Computed values

crystal, symmetry, case, theory, remark, result, lab value
O12 Sc5 W1 Y1, P1, -, r²SCAN+rVV10, -, calculated energy band gap 3.65 eV, -
Ni1 S4 Ti2, C2/m, -, r²SCAN, -, density ρ 4.12 g/cc; formation energy with respect to competing phases 8 meV/atom; cohesion energy 5.03 eV/atom; electronic density of states at the Fermi level N(EF) 0.32 per eV per atom, -
As2 Ba1 Sr2, P-3m1, As vacancy defect, r²SCAN+rVV10 with HSE06 band edges, further charges may be stable, number of singly occupied orbitals in the +2 charge state 1; number of singly occupied orbitals in the +1 charge state 0.00, -
lanthanum fluoride molybdate, P2_1/c, -, r²SCAN, -, me* 4.30 mₑ, -
B2 F10 H1 Y1, P2_1/m, -, r²SCAN, -, ΔEf -3.27 eV/atom, -
Ru7B3, P63mc, -, r²SCAN, -, plasma frequency 2.7 eV; root-mean-square Fermi velocity 0.18 ×10⁶ m/s; electronic density of states N(EF) for both spin directions 0.95 per eV per atom; electron-phonon coupling strength 0.95; electron–phonon transport coupling constant λtr 0.97; phonon energy ħω where cumulative λtr(ω) reaches λtr/2 18 meV, "electron–phonon coupling constant = 0.48 (hexagonal Ru7B3, ceramic, by McMillan's formula, specific heat and Tc)"
Ag4 F4 S1, C2/m, -, r²SCAN, -, "T_vis of a 10 nm film 79 %; hyperbolic bandwidth 0.31 eV; mean ε2 over 800–2500 nm (interband only, no Drude term) 8.4", -
Ca3Ni3Al, Cmcm, -, r²SCAN, -, "phonon-limited resistivity at 300 K along the most conductive direction (r2SCAN, with any spin-orbit correction) 12.48 μΩ-cm", -
La3 Ni1 Sn7, Amm2, -, r²SCAN, -, ε2 at 3 eV excluding the intraband (Drude) term 14; ε2 at 5 eV excluding the intraband (Drude) term 7.3, -
LiZnP, F-43m, -, r²SCAN, signs depend on the cell's orientation, ionic contribution to the Pockels coefficient r41 1.21 pm/V, -
titanium diselenide, P2_1/c, -, r²SCAN, -, wavenumber of the lowest-lying optical phonon at the Brillouin zone centre (negative if imaginary) 45.40 cm-1, -
ordered FeSe0.5S0.5, P4mm, T/K = 600, r²SCAN+rVV10, -, median mean free path (MFP) of heat-conducting phonons 16 nm; median group velocity vg of the heat carriers 2.1 km/s; median phonon scattering time for heat-carrying modes 6.7 ps, -
Sc2IrAl, P4/mmm, -, r²SCAN, -, size of the Al NMR quadrupolar coupling CQ 1.93 MHz; max. NQR freq. (Al) 0.578 MHz, -
Br1 Fe1 O3 Sr2, P4/nmm, -, r²SCAN+U+rVV10 and HSE06, -, largest ωLO among the polar modes 693 cm-1, -
WB2S4, P3, -, r²SCAN+rVV10, -, mean atomic volume 16.2 Å³/atom, -
Ti3AlP4, P-3m1, -, r²SCAN+rVV10, -, mean atomic volume 15.7 Å³/atom, -
Ti8AlSb2, C2/m, -, r²SCAN, -, worst-axis ρ0λ 52.0 ×10⁻¹⁶ Ω m², -
Ca1 O11 P4, Cmce, -, r²SCAN, -, EFG tensor eigenvalue Vzz for Ca -1.60 ×10²¹ V/m²; asymmetry parameter of the electric field gradient at Ca 0.16; size of the Ca NMR quadrupolar coupling CQ 1.58 MHz; max. NQR freq. (Ca) 0.337 MHz, -
neodymium monosulfide (100) [Fm-3m]/tantalum(V) nitride (001) [Cmcm], -, -, r²SCAN+rVV10 with HSE06 band edges, this method failed a lab check: a barrier's change between two metals on one substrate; 4f levels left out, electron injection barrier -0.05 eV; hole injection barrier 2.29 eV, -
ordered Sc0.5In0.5N, R-3m, -, PET-OMAD-S (machine-learned potential), -, wavenumber of the lowest-lying optical phonon at the Brillouin zone centre (negative if imaginary) 102.8 cm-1, -
Hg1 O4 Sc2, C2/m, -, r²SCANh, -, mean atomic volume 12.5 Å³/atom, -
C20H30Li2N2O12, P-1, -, r²SCAN+rVV10, -, O–H nearest-neighbor distance 0.98 angstrom; N–H nearest-neighbor distance 1.02 angstrom; C–H nearest-neighbor distance 1.08 angstrom; C–O nearest-neighbor distance 1.26 angstrom; C–C nearest-neighbor distance 1.39 angstrom; Li–O nearest-neighbor distance 1.90 angstrom, -
Ge1 Mn1 O6 Sn1, P4_2nm, -, r²SCAN+U and HSE06, -, largest ωLO among the polar modes 795 cm-1, -
Ga8Ge26Te66 glass (at.%), -, -, r²SCAN+rVV10, a learned potential made the glass, density ρ 5.40 g/cc, -